Laboratory data

[measured] Cu2ZnSnSe4 (I-42m, 16 atoms per cell, powder XRD): conventional cell volume = 369 Å³
[measured] Be (hcp, P63/mmc, 2 atoms per cell, 291 K): conventional cell volume = 16 Å³
[measured] UReC2 (Pnma, Z = 4): conventional cell volume = 190 Å³
[measured] Ti2Ag (MoSi2 type (C11b), I4/mmm, 6 atoms per cell, converted to the accepted unit cell): conventional cell volume = 104 Å³
[measured] SrFe4Sb12 (filled skutterudite, Im-3, 34 atoms per cell): conventional cell volume = 773 Å³
[measured] Nd3Ni13B2 (P6/mmm, 18 atoms per cell, 298 K): conventional cell volume = 240 Å³
[measured] Sm3NbS3O4 (Pna21, 44 atoms per cell, diffraction): conventional cell volume = 729 Å³
[measured] UAl2 (Fd-3m, Z = 8): conventional cell volume = 464 Å³
[measured] GaN (zinc blende, F-43m, 8 atoms per cell, grown on cubic substrate): conventional cell volume = 91 Å³
[measured] SrSO4 (Pnma, Z = 4, diffraction): conventional cell volume = 307 Å³
[measured] GdNi (Cmcm, 8 atoms per cell, diffraction): conventional cell volume = 165 Å³
[measured] Cs2LiGaF6 (2L elpasolite, Cs2LiGaF6 type, P-3m1, 10 atoms per cell): conventional cell volume = 172 Å³
[measured] Zn8P12N24Te2 (cubic, I-43m, Z = 1): conventional cell volume = 571 Å³
[measured] La2Fe2I (P63/mmc, 10 atoms per cell, 293 K, diffraction): conventional cell volume = 262 Å³
[measured] Hf2SeB (P63/mmc, Z = 2, X-ray diffraction): conventional cell volume = 134 Å³
[measured] PbMoO4 (scheelite, I41/a, Z = 4, 623 K, X-ray powder diffraction): conventional cell volume = 364 Å³